r2SCAN+U run on Cr₂O₆ReSr (space group R3̄, no. 148) finished: V/N = 13.6 Å³/atom
Boltzmann equation in r2SCAN run on trirutile O₆Sb₂Zn finished: wave-like tunneling fraction of the lattice thermal conductivity at 300 K from the Boltzmann transport equation with r2SCAN = 1.88 %, ratio of maximum to minimum directional lattice thermal conductivity at 300 K from the Boltzmann transport equation with the r2SCAN functional = 1.05, smallest eigenvalue of the κL tensor at 300 K (r2SCAN-BTE) = 18.97 W m⁻¹ K⁻¹, average phonon linewidth-to-frequency ratio at 300 K from the Boltzmann transport equation with r2SCAN = 1.05 %, directionally averaged lattice thermal conductivity κL at 300 K from the r2SCAN phonon BTE = 19.25 W m⁻¹ K⁻¹, direction-averaged κL (r2SCAN, 300 K, 50 nm grains) = 8.6 W m⁻¹ K⁻¹
HSE06 hybrid DFT run on CeFeRbS₃ (space group Cmcm, no. 63) finished: calculated smallest direct gap = 1.17 eV
r2SCAN+rVV10 shifted to the HSE06 gap run on C₂₁H₁₄N₂O₂ (space group P1̄, no. 2) finished: calculated excess of the optical onset over the energy gap = 0.05 eV, photon energy at which the direct absorption coefficient reaches 10 μm⁻¹ = 1.94 eV, ideal solar conversion efficiency of a 0.5 micron thick PV cell without phonon-assisted absorption = 23.4 %
a thermal average over PBEsol's bands (fitted to HSE06's, with spin-orbit coupling) run on stibnite-type BiSbSe₃, carriers: electrons finished: electron conductivity effective mass = 0.55 m_e
r2SCAN meta-GGA run on Al₃CuIr₂Zr₃ (space group P6̄2m, no. 189) finished: Zr 4d contribution to N(EF) in states per eV per Zr atom = 0.43, Ir 5d contribution to N(EF) in states per eV per Ir atom = 0.40, Cu 3d contribution to N(EF) in states per eV per Cu atom = 0.053, Al 3p contribution to N(EF) in states per eV per Al atom = 0.19
r2SCAN meta-GGA run on HfMoO₆Sn (space group P4₂nm, no. 102) finished: electron band mass = 9.50 m_e
r2SCAN meta-GGA run on B₂Rh₂Sc (space group I4/mmm, no. 139) finished: unscreened Drude plasma frequency ħω_p = 5.46 eV, minimum unscreened ħω_p over polarizations = 4.76 eV, lowest bulk plasmon energy = 8.90 eV, solar absorptivity of the opaque material = 41 %, T_lum (film thickness 10 nm) = 22 %, width of the hyperbolic frequency range = 0.00 eV
r2SCAN meta-GGA run on B₂Ba₂S₆Zn (space group C2/m, no. 12) (remark: elastically unstable) finished: D_calc = 3.71 g/cm³
r2SCAN meta-GGA run on CPtV₃ (space group Pm3̄m, no. 221) finished: spectral reflectance R(λ) at 450 nm = 56 %, spectral reflectance R(λ) at 550 nm = 52 %, spectral reflectance R(λ) at 633 nm = 58 %, spectral reflectance R(λ) at 650 nm = 59 %
DFT (PBEsol) run on Ge₂IrTa₂ (space group P4/mbm, no. 127) finished: V/N = 15.8 Å³/atom
r2SCAN+U run on PbFe2(AsO4)2(OH)2 (space group C2/m) finished: V/N = 11.6 Å³/atom; vs observed: volume 11.50 Å³/atom (diffraction)
r2SCAN meta-GGA run on RbIO4 (space group I41/a) finished: √⟨u²⟩ per Cartesian component for Rb at 0 K = 0.053 Å, √⟨u²⟩ per Cartesian component for I at 0 K = 0.042 Å, √⟨u²⟩ per Cartesian component for O at 0 K = 0.074 Å
r2SCAN+rVV10 run on AuSe₂Y₃ (space group Immm, no. 71) finished: λ_dip (reflectance) = 410 nm, R at the reflectance dip = 24 %
r2SCAN meta-GGA run on C₃Nb₅Sc (space group C2/m, no. 12) finished: formation energy = -0.53 eV per atom
PBEsol+DMFT run on C₆MoNb₂W₃ (space group Pmm2, no. 25), P-for-C substitution (P_C) (site 4 of 6), 16.7% P finished: maximum PM-phase persistent d-shell moment = 0.092 μB, largest instantaneous d-shell moment m_inst = 1.713 μB
r2SCAN shifted to the HSE06 gap run on Cu₂DyErO₂Se₂ (space group P4mm, no. 99) (remark: 4f levels left out) finished: calculated excess of the optical onset over the energy gap = 0.05 eV, photon energy at which the direct absorption coefficient reaches 10 μm⁻¹ = 3.53 eV, coefficient of direct absorption for 589 nm light = 0.00 per μm, ideal solar conversion efficiency of a 0.5 micron thick PV cell without phonon-assisted absorption = 13.3 %
r2SCAN meta-GGA run on In₂Mg₃Zn (space group P4/mmm, no. 123) finished: plasma energy ħω_p = 8.92 eV, vF,rms = 13.4 ×10⁵ m/s, ρ0λ product = 8.74 ×10⁻¹⁶ Ω m², min. plasma freq. = 8.66 eV, maximum Drude plasma frequency = 9.05 eV, ρ0λ along the best axis = 8.69 ×10⁻¹⁶ Ω m²
r2SCAN + spin-orbit coupling run on Ba₂CrMnO₆ (space group C2/m, no. 12) finished: magnetic polarization J (spin only) = 0.08 T
PBEsol+SOC run on InLa₂MgNi (space group P4/mmm, no. 123), +1.5% shear strain between [110] and [001] finished: electronic density of states near the Fermi level (within about 0.2 eV) = 0.838 states/eV per atom, ΔE vs. the undeformed cell = 0.420 meV atom⁻¹, shear stress component = 0.331 GPa
DFT (PBEsol) run on Co₇Mn₃(101) surface (space group P4/mmm, no. 123), 7.2 Å film (remark: not the ground state; doubtful) finished: work function φ = 4.42 eV
r2SCAN meta-GGA run on Ba2Pt6AlP (space group R-3m) finished: absorption cross section per unit volume of a small sphere in water from 400 to 700 nm = 15 μm²/μm³, absorption cross section per unit volume of a small sphere in water from 700 to 1350 nm = 5.4 μm²/μm³
r2SCAN meta-GGA run on InGa3Al4Sb8 (space group R3m) finished: wavenumber of the lowest-lying optical phonon at the Brillouin zone centre (negative if imaginary) = 24.29 cm⁻¹
r2SCAN meta-GGA run on 4H-CSi, pair made of a C vacancy and a B-for-C substitution (V_C–B_C) finished: E_bind ((B_C–V_C)[+] formed from B_C[−] + V_C[2+], positive = bound) = 1.15 eV, E_bind ((B_C–V_C)[0] formed from B_C[−] + V_C[+], positive = bound) = 0.86 eV, E_bind ((B_C–V_C)[−] formed from B_C[−] + V_C[0], positive = bound) = 0.62 eV